cubic Mo1 Ta1 W2 [Fm-3m, no. 225] by SevenNet-0 (machine-learned potential) => cell volume per atom 17 Å3/atom
monoclinic Al9 Ca1 Mn3 [C2/m, no. 12] by DFT-r2SCAN => cell volume per atom 16 Å3/atom
BaSbAs [Amm2], at 1.5 GPa by PET-MAD-S 1.6 (machine-learned potential) => cell volume per atom 31 Å3/atom
Cs2TcI5Br [I4mm] by r²SCAN+rVV10 => cell volume per atom 40 Å3/atom
Tl4UO2(CO3)3 [C2/c] by DFT-r2SCAN => cell volume per atom 17 Å3/atom
Li2CuBr4 [C2/m] by DFT-r2SCAN => cell volume per atom 23 Å3/atom
orthorhombic Be4 Po1 Te3 [Pmn2_1, no. 31] by HSE06+D3 => cell volume per atom 22 Å3/atom
L12 ZrPt3, +1.5% equibiaxial strain in (001) by MACE-MPA-0 (machine-learned potential) => cell volume per atom 17 Å3/atom; vs observed: unstrained ZrPt3 (Pm-3m): volume = 15.88 Å³/atom (diffraction)
monoclinic La2 Ru1 Zn2 [C2/m, no. 12] by DFT-r2SCAN => cell volume per atom 24 Å3/atom
NaScW2O8 [P2/c] by DFT-r2SCAN => cell volume per atom 12 Å3/atom
AgGaTe2 [P3m1] by r²SCAN+rVV10 => cell volume per atom 29 Å3/atom; vs observed: AgGaTe2 (I-42d): volume = 29.51 Å³/atom (diffraction)
tetragonal Be1 Mg1 Se2 [P-4m2, no. 115] by SOGGA => cell volume per atom 21 Å3/atom
In7Si [P21/m] by DFT-r2SCAN => cell volume per atom 26 Å3/atom
hexagonal Ag3 Al2 Sr1 [P6/mmm, no. 191], uniaxially strained by -3% along [0001] by AM05 => cell volume per atom 20 Å3/atom
orthorhombic Ni3 Si1 Zn2 [Cmmm, no. 65] by DFT-r2SCAN => cell volume per atom 11 Å3/atom
cubic B1 Co6 Zr2 [Fm-3m, no. 225] by DFT-r2SCAN => cell volume per atom 12 Å3/atom
monoclinic In4 Pb1 Pd6 Sn1 [C2/m, no. 12], -0.5% equibiaxial strain in (100) by PET-OMat-S (machine-learned potential) => cell volume per atom 19 Å3/atom
orthorhombic Ge2 Lu1 Mn1 [Cmmm, no. 65] by DFT-r2SCAN => cell volume per atom 18 Å3/atom
triclinic Al1 Cd1 Ga1 Se3 Te1 [P1, no. 1], -1.5% equibiaxial strain in (100) by DFT-PBEsol => cell volume per atom 26 Å3/atom
La0.25Fe0.75Pd3 [Pm-3m, no. 221], disordered solid solution by DFT-r2SCAN => cell volume per atom 15 Å3/atom
HgGaCl4 [P-1] by r²SCAN+D3(BJ) => cell volume per atom 27 Å3/atom
orthorhombic C3 Ge1 Nb3 Sn1 [Amm2, no. 38] by DFT-PBEsol => cell volume per atom 17 Å3/atom
orthorhombic Co1 Ga4 Sr1 [Pmma, no. 51] by DFT-r2SCAN => cell volume per atom 18 Å3/atom
B20-type MnGe, uniaxially strained by -1.5% along [001] by MACE-MPA-0 (machine-learned potential) => cell volume per atom 13 Å3/atom
NiIn2 [Fm-3m], -1% biaxial strain in the (001) plane by SevenNet-l3i5 (machine-learned potential) => cell volume per atom 20 Å3/atom
rhombohedral Hf1 N2 Zn1 [R-3m, no. 166] by DFT-r2SCAN => cell volume per atom 14 Å3/atom
inverse perovskite Sr3SnO by DFT (LDA) => cell volume per atom 25 Å3/atom
Fr2NaAmBr6 [Fm-3m] by r²SCAN+rVV10 => cell volume per atom 37 Å3/atom
Ag3Tl2BiO6 [C2/m], +1.6% biaxial strain in the (100) plane by vdW-DF-cx => cell volume per atom 17 Å3/atom
tetragonal Ag4 Sc3 Y1 [P4/mmm, no. 123] by DFT-r2SCAN => cell volume per atom 21 Å3/atom
Na4LiI5 [Immm] by DFT-r2SCAN => cell volume per atom 32 Å3/atom
monoclinic Br4 K1 Mn1 Rb1 [P2_1/m, no. 11] by r²SCAN+U+rVV10 => cell volume per atom 35 Å3/atom